We ran r²SCAN on PuB6 (space group Pm-3m, cubic) and found that its zero-point lattice expansion ΔV/V is 1.03 % of volume, its volume V at T = 300 K is 10.07 Å³ per atom, its theoretical density at a temperature of 300 K is 7.28 g/cm³, its B_static is 170 GPa, its K(T = 0 K) is 165 GPa and its K(T = 300 K) is 164 GPa. When PuB6 (Pm-3m) is measured, the volume is 10.14 Å³/atom (diffraction) and the density is 7.249 g/cm³ (cubic).
We ran r²SCAN on L12 ZrIr3 (space group Pm-3m, cubic) and found that its zero-point lattice expansion ΔV/V is 0.23 % of volume, its volume V at T = 300 K is 15.57 Å³ per atom, its theoretical density at a temperature of 300 K is 17.80 g/cm³, its B_static is 288 GPa, its K(T = 0 K) is 286 GPa and its K(T = 300 K) is 281 GPa. In experiments on it, the volume is 15.29 Å³/atom (diffraction).